DFT results

Crystal & Space group & Functional & Theoretical band gap E_g [eV] & experimental value \\
\hline
Rh17S15 & Pm-3m & HSE06 & 0.0 & band gap 0 eV (a metal, no gap) \\